First-principles data

- LiMo$_{2}$O$_{9}$As (space group Pmmn): r²SCAN volume per atom 14 A^3/atom [observed: volume 14.20 Å³/atom (298 K, diffraction)]
- yttrium scandium antimonide (YSc$_{3}$Sb$_{4}$) (space group Cmmm): r²SCAN+rVV10 volume per atom 26 A^3/atom
- indium tantalum oxide (InTaO$_{4}$) (space group Cmcm): optB88-vdW volume per atom 15 A^3/atom [observed: InTaO4 (P2/c): volume 11.98 Å³/atom (diffraction)]
- barium calcium rhodium oxide (Ba$_{3}$CaRh$_{2}$O$_{8}$) (space group P$\bar{3}$m1): r²SCAN volume per atom 16 A^3/atom
- C$_{12}$H$_{10}$BrN$_{3}$O$_{2}$S (space group P$\bar{1}$): r²SCAN+rVV10 volume per atom 11 A^3/atom
- ordered Ta$_{1.75}$Nb$_{0.25}$C (space group Pm): r²SCAN volume per atom 14 A^3/atom
- Al$_{2}$InP$_{2}$Sb (space group I$\bar{4}$m2), at 8 GPa: PET-OMat-S (machine-learned potential) volume per atom 23 A^3/atom
- Sc-Hf-Ru-Cu compound ScHfRuCu (space group F$\bar{4}$3m): MACE-MPA-0 (machine-learned potential) volume per atom 17 A^3/atom
- NbTe5 (space group Cmcm): r²SCAN+rVV10 volume per atom 32 A^3/atom
- Ti5Mn4Au (space group P4/mmm): r²SCAN volume per atom 14 A^3/atom
- Ba-Rh-Sn compound BaRhSn (space group Pnma): r²SCAN volume per atom 26 A^3/atom
- bismuth platinum oxide (Bi$_{2}$PtO$_{6}$) (space group P4$_{2}$/mnm): r²SCAN+rVV10 volume per atom 14 A^3/atom